| crystal | space group | system | lab value | method | remark | result |
|---|---|---|---|---|---|---|
| Dy2CdGe2 | P4/mbm | holes | - | r2SCAN+SOC | The undoped crystal's own electrons and holes change the coefficient by 10 μV/K or more up to 10²¹ per cm³ at 300 K, up to 10²¹ at 600 K and up to 10²¹ at 900 K, and the second set's often at heavier doping and lower temperature too. Those values hang on the overlap, and on giving electrons and holes the same relaxation time. r2SCAN can close a real gap. In the DFT code and without spin-orbit coupling, HSE06 gives these bands no gap | peak thermoelectric power factor per relaxation time at 300 K 0.0010 ×10¹⁰ W/(m K² s); peak thermoelectric power factor per relaxation time at 600 K 0.11 ×10¹⁰ W/(m K² s); peak thermoelectric power factor per relaxation time at 900 K 0.98 ×10¹⁰ W/(m K² s) |
| monoclinic SrCaMnRuO₆ | P2₁, no. 4 | - | - | r2SCAN+U | - | principal EFG component Vzz at the Sr site -4.53 ×10²¹ V/m²; Sr quadrupolar asymmetry parameter ηQ 0.73; size of the Sr NMR quadrupolar coupling CQ 33.4 MHz; highest nuclear quadrupole resonance frequency of strontium 5.32 MHz; principal EFG component Vzz at the Ca site -1.90 ×10²¹ V/m²; Ca quadrupolar asymmetry parameter ηQ 0.37 |
| orthorhombic Hf₂Ga₂Al | Fdd2, no. 43 | neutral gallium-on-aluminum antisite defect (GaAl), 30-atom cell, from the pure elements | - | PBEsol | - | E_form -0.1 eV |
| monoclinic Ca₃AlN₃ | P2₁/c, no. 14 | conduction electrons | - | r2SCAN+SOC | - | peak thermoelectric power factor per relaxation time at 300 K 16 ×10¹⁰ W/(m K² s); peak thermoelectric power factor per relaxation time at 600 K 29 ×10¹⁰ W/(m K² s); peak thermoelectric power factor per relaxation time at 900 K 36 ×10¹⁰ W/(m K² s) |
| trigonal Cs₃PmV₂O₈ | P3̄m1, no. 164 | - | - | r2SCAN shifted to the HSE06 gap | - | long-wavelength index of refraction 1.84; clamped-ion dielectric permittivity ε(∞) 3.40; refractive index at 589 nm 1.88; static electronic birefringence 0.023; birefringence at 589 nm 0.023; Abbe number 31 |
| monoclinic Ir₃Rh₃Co₁₀ | C2, no. 5 | - | - | r2SCAN | - | E_form 0.0 eV/atom |
| KPrTe₂(0001) [R3̄m] contacted by LaZn(111) [Pm3̄m] | - | - | - | r2SCAN+rVV10 with HSE06 band edges | this method failed a lab check: a barrier's change between two metals on one substrate; 4f levels left out | n-type barrier height 0.20 eV; p-type barrier height 1.40 eV |
| hexagonal Ti₂PdAs₂ | P6₃/mmc, no. 194 | - | - | r2SCAN | - | arsenic 4p occupation number per atom 3.9; EF-referenced center of mass of the occupied As 4p partial DOS -4.28 eV |
| monoclinic IrPt₂PdSi₄ | Pm, no. 6 | +2% biaxial strain in the (010) plane, other dimensions held | - | LDA | - | electronic DOS in a window of about ±0.2 eV centered on the Fermi energy 0.231 states/eV per atom; strain-induced change in total energy 15.58 meV/atom; average in-plane stress (tensile positive) 8.120 GPa |
| triclinic MoSb₂O₈ | P1̄, no. 2 | - | - | r2SCAN | - | atomic volume 12 Å^3/atom |
| NaCuOsO5 | C2/c | 189Os Mössbauer spectrum | - | r2SCAN | - | Os Mössbauer isomer shift with respect to the ¹⁸⁹Ir source -1.86 mm/s |
| Ba4PdSb2 | I-42d | (301) surface | - | r2SCAN+rVV10 | - | surface energy γ 0.7 J m-2 |
| Y2MnCoGe2C | Cm | - | - | r2SCAN | - | principal EFG component Vzz at the Mn site -5.04 ×10²¹ V/m²; Mn quadrupolar asymmetry parameter ηQ 0.08; size of the Mn NMR quadrupolar coupling CQ 40.2 MHz; highest nuclear quadrupole resonance frequency of manganese 12.1 MHz; principal EFG component Vzz at the Co site -1.87 ×10²¹ V/m²; Co quadrupolar asymmetry parameter ηQ 0.52 |
| monoclinic C₂₆H₂₈N₄O₂ | P2₁/c, no. 14 | at 1 GPa | C26H28N4O2 (P21/c) at ambient pressure: volume = 9.32 Å³/atom (243 K, diffraction) | HSE06+D3(BJ) | - | atomic volume 8 Å^3/atom |
| monoclinic Be₃ZnSeTe₃ | Pm, no. 6 | +2% biaxial strain in the (100) plane | - | PBEsol | - | lowest ω_opt(Γ) (< 0 if imaginary) 54.65 cm-1 |
| monoclinic NbNO₂F₆ | C2/m, no. 12 | on the lattice of VNO2F6 | - | HSE06+BSE | - | ground-state direct-exciton binding energy 2.982 eV; lowest optically allowed excitonic transition energy 4.393 eV; BSE refractive index at 589 nm 1.682 |